Calculated properties

Calculations on body-centered tetragonal In(101) grown on fcc Pd(100), fit 4 with r2SCAN+rVV10 yield a work of separation of 3.57 J/m², a shortest distance across of 2.63 Å and a contact potential of -1.13 eV.
With r²SCAN, we obtain for CaAl2As2O7 in R32 a gap slope with pressure of -16.8 meV/GPa, a theoretical gap slope with log volume of 1.23 eV, a theoretical least direct gap slope with log volume of 0.34 eV and a hydrostatic bulk modulus of 73.6 GPa.
Calculations on SiSe2 (silicon(IV) selenide) in P6_322 with r²SCAN yield a lowest optical phonon at the zone centre (negative if imaginary) of -133.3 cm⁻¹.
Calculations on holes in CuAu-ordered CuInS2 in P-4m2 with r2SCAN with spin–orbit coupling (remark: The undoped crystal's own electrons and holes change the coefficient by 10 μV/K or more up to 10¹⁹ per cm³ at 600 K and up to 10²⁰ at 900 K, and the second set's often at heavier doping and lower temperature too. Those values, of which some even have their sign reversed, hang on the gap, and on giving electrons and holes the same relaxation time. r2SCAN usually makes a gap too narrow. HSE06 gives these bands a gap of 1.12 eV) yield a highest power factor over relaxation time (300 K) of 16 ×10¹⁰ W/(m K² s), a highest power factor over relaxation time (600 K) of 44 ×10¹⁰ W/(m K² s) and a highest power factor over relaxation time (900 K) of 72 ×10¹⁰ W/(m K² s).
Calculations on Cr on the Zn site in ZnO (zinc monoxide) with r2SCAN with HSE06 band edges (remark: further charges may be stable) yield a unpaired electrons (charge +2) of 2 and a unpaired electrons (charge +1) of 3.
With r²SCAN, we obtain for Ni2RuSe4 in P-1 a states at the Fermi level of 0.54 per eV per atom.
Calculations on TiCoGe in P-62m ((0001) plane strained biaxially by +1.2%) with PBEsol (remark: without LO-TO splitting) yield a highest zone-center phonon of 315 cm⁻¹.
With PBEsol, we obtain for a (100)-oriented surface of Ta2Si (ditantalum silicide) in Pnma (film 10.1 angstroms in thickness) a surface energy of 3.44 J/m².
Calculations on Pb2Sn2SeTe3 in R3m with PET-OMat-S (machine-learned potential) yield a formation energy of -0.39 eV per atom.
Calculations on NH4ReCl6 in C2/c with r2SCAN+rVV10 yield an electrons per atom (filled shells, N 2p) of 4.2, a band centre from the Fermi level (filled shells, N 2p) of -8.62 eV, an electrons per atom (filled shells, H 1s) of 0.4, a band centre from the Fermi level (filled shells, H 1s) of -8.62 eV, an electrons per atom (filled shells, Re 5d) of 4.8 and a band centre from the Fermi level (filled shells, Re 5d) of -3.85 eV.
Calculations on a (001)-oriented surface of La4NiSi3 in Pmm2 (La termination above Si, Si, La and La and, on the other side, La termination above Si and Ni) with r²SCAN yield a mean surface energy of 0.61 J/m² and a mean tensile surface stress averaged over directions of 1.3 N/m.
With r2SCAN+D3, we obtain for cryolite-type potassium hexafluoroyttrate in P2_1/c a lattice constant a of 6.259 Å, a lattice constant b of 6.545 Å, a lattice constant c of 10.730 Å and a cell angle β of 124.13 degrees. Measurements on it find a = 6.338, b = 6.543 Å (single crystal, single-crystal X-ray diffraction, on the paper's own axes).
With evGW0, we obtain for half-Heusler lithium zinc nitride a theoretical band gap of 2.18 eV. In experiments on it, the band gap is 1.91 eV (at an unstated temperature).
Calculations on CaPd5P in P4/mmm with r²SCAN yield a plasma frequency of 3.95 eV, a rms Fermi velocity of 6.57 ×10⁵ m/s, a resistivity times mean free path of 21.7 ×10⁻¹⁶ Ω m², a lowest plasma frequency of 3.80 eV, a highest plasma frequency of 4.25 eV and a resistivity times mean free path along best axis of 17.9 ×10⁻¹⁶ Ω m².
With r²SCAN, we obtain for β-SrCN2 in R-3m a mean longitudinal polar phonon of 48 meV.
With r²SCAN, we obtain for Ag4SF2 in P2/m a resistivity times mean free path along worst axis of 404 ×10⁻¹⁶ Ω m².
Calculations on aragonite-type lanthanum orthoborate with HSE06 yield a volume of 12.4 Å³ per atom. As measured, it has a volume of 12.52 Å³/atom (diffraction).
Calculations on TaWS3Te in P3m1 (+2% uniaxial strain parallel to [1-100]) with HSE06+D3(BJ) yield a volume of 19.1 Å³ per atom.
Calculations on Ta3W3Li4 in Amm2 with LDA (remark: doubtful: the cell and its end members may not have kept one structure) yield an energy of mixing from Ta3Li2 and W3Li2 in the I4/mmm structure of 28.71 meV/atom.
With HISS, we obtain for RuCo2Ga in Fm-3m (on the lattice of FeCo2Ga) (remark: without LO-TO splitting) a highest zone-center phonon of 248 cm⁻¹.
With r²SCAN, we obtain for Sr2Pd4Zn3Al in P-4m2 an interband ε2 (0.5 eV) of 83, an interband ε2 (0.75 eV) of 57, an interband ε2 (1 eV) of 41, an interband ε2 (1.25 eV) of 26, an interband ε2 (1.5 eV) of 20 and an interband ε2 (2 eV) of 12.
Calculations on Gd3ScC in Pm-3m with MACE-MPA-0 (machine-learned potential) yield a bulk modulus of 56 GPa.
With r²SCAN, we obtain for Zr3AlSe in Cmcm a density of 5.860 g/cm³, a mean distance to the nearest neighbour of 2.665 Å, a lattice constant a of 3.482 Å, a lattice constant b of 12.88 Å, a lattice constant c of 9.592 Å and a mean distance from the Se site to its 6 nearest neighbours of 2.653 Å.
Calculations on PrPt in Pnma with r²SCAN yield a formation energy of -1.21 eV per atom. As measured, PrPt (Cmcm) has a formation enthalpy of -206.9 kJ/mol (298 K, high temperature calorimetry).
With r2SCAN+rVV10, we obtain for hexagonal Re(10-10) grown on cubic CaS(100) a shortest distance across of 2.45 Å and an interface dipole of 1.80 eV.
Calculations on holes in monoclinic HfO2 in P21/c with HSE06 with spin–orbit coupling yield a Seebeck coefficient at 300 K (doping 1e+18 per cm³) of 678 μV/K, a Seebeck coefficient at 300 K (doping 1e+19 per cm³) of 481 μV/K, a Seebeck coefficient at 300 K (doping 1e+20 per cm³) of 286 μV/K and a Seebeck coefficient at 300 K (doping 1e+21 per cm³) of 105 μV/K.
Calculations on ordered GeSe0.5S0.5 in Pmc2_1 with r2SCAN+rVV10 yield an electron mass (along c) of 0.15 m_e, an electron mass (along b) of 0.74 m_e and an electron mass (along a) of 1.0 m_e.
With r²SCAN, we obtain for In7Ga3Sn2 in P2/m a theoretical band gap of 0.00 eV.
With r²SCAN, we obtain for Ta3Ru in Cmcm a permittivity at 633 nm (ε1) of -5.7 and a permittivity at 633 nm (ε2) of 34.
Calculations on LaPt2CuAl in I-4m2 with r²SCAN yield a reflectance (450 nm) of 50 %, a reflectance (550 nm) of 50 %, a reflectance (633 nm) of 54 % and a reflectance (650 nm) of 55 %.
With r²SCAN, we obtain for AgBSe2 in I-42d (remark: signs depend on the cell's orientation) a second-harmonic coefficient (d14) of 25.3 pm/V.
With r²SCAN, we obtain for Sr2MgF6 in P21/c an energy above hull of 65 meV/atom, a cohesive energy of 5.22 eV/atom and a density of 3.92 g/cm³.